Simulation summary

Ta₃Nb₂Au (Cmmm) | DFT-HSE06 | volume: 18 Å³/atom
ordered Zr₀.₅Ti₀.₅SeTe (P3m1) | rev-vdW-DF2 | volume: 26 Å³/atom
cadmium diphosphide (P6₃/mmc), no spin | optB86b-vdW | volume: 21 Å³/atom [experiment: CdP2 (Pna21): volume = 23.07 Å³/atom (diffraction)]
Cs2Na3Br5 (C2/m) | PET-MAD-S 1.6+D3(BJ) (machine-learned potential) | volume: 34 Å³/atom
CaAu₄Al (Cmcm) | DFT-r2SCAN | volume: 19 Å³/atom
Pd₄AuSn (C2) | r2SCAN+SOC | volume: 16 Å³/atom
cubic perovskite BaVO₃ | DFT-r2SCAN | volume: 12 Å³/atom
Ag₂CaSiSSe₃ (Cm) | MACE-MPA-0 (machine-learned potential) | volume: 26 Å³/atom